DFT results

GGA-PBEsol predicts that sulfur(IV) oxide (space group Ama2) has a lowest zone-center optical phonon frequency (negative if imaginary) of -83.86 cm^-1, an average electronic part of the relative permittivity of 3.035 and an isotropically averaged refractive index n(λ → ∞) of 1.742. In experiments on SO2 (Aea2), the refractive index is 1.48 (film, at 670 nm, 85 K, two-angle laser interferometry).
r2SCAN+rVV10 predicts that MnC10O2N8H8 (space group P-1) has a C45 of -1.2 GPa, a C46 of -0.2 GPa and a C56 of -0.5 GPa.
HSE gives a vacant O site in Sr4Ta2O9 (space group P6_3/m) (site 12i at 0.08 0.35 0.6) a trap level Et − Ev (1-/2-) of 5.62 eV and a trap depth Ec − Et (1-/2-) of 0.28 eV.
r2SCAN+D3(BJ) predicts that Zr2Pt2Se7Te (space group P3m1) has a ΔHf of -1.00 eV/atom.
r2SCAN+U gives Mg14ZnCoO16 (space group P4/mmm) (at 300 K) a frequency ω at which the normalized cumulative κL of 100 nm grains reaches 50% of 220 cm^-1 and a frequency ω at which the normalized cumulative κL of 100 nm grains reaches 90% of 429 cm^-1.
r2SCAN+rVV10 predicts that C7H5MgNO5 (space group P2_1/c) has a C44 of 17.4 GPa, a C55 of 20.6 GPa, a C66 of 7.6 GPa, a C15 of 23.2 GPa, a C25 of 0.7 GPa and a C35 of 9.4 GPa.
HSE predicts that a vacant O site in Hg2GeO4 (space group Fddd) (remark: further charges may be stable) has a trap level Et − Ev (2+/0) of 1.67 eV and a trap depth Ec − Et (2+/0) of 0.62 eV.
r²SCAN predicts that PdPtBi2 (space group P-3m1) has a ΔHf of -0.29 eV/atom.
r2SCAN+rVV10 predicts that K3Th2PuSe6 (space group C2/m) has a N(EF) including spin-orbit coupling of 0.38 per eV per atom.
HSE06+D3(BJ) gives C4Br6 (space group C2/m) a theoretical smallest direct gap of 4.536 eV and a reciprocal of the direction-averaged inverse hole effective mass of 1.530 m0.
r2SCAN with HSE06 band edges gives N on O's site in Ca2ZnO3 (space group Cmc21) (site 4a at 0 0.37 0.05) a FWHM at 300 K of the luminescence from hole capture by a centre of charge -1 of 0.56 eV.
r²SCAN gives Ca3TaNb2N6 (space group C2/m) an optical reflectivity R at 450 nm of 33 %, an optical reflectivity R at 550 nm of 29 %, an optical reflectivity R at 633 nm of 17 % and an optical reflectivity R at 650 nm of 18 %.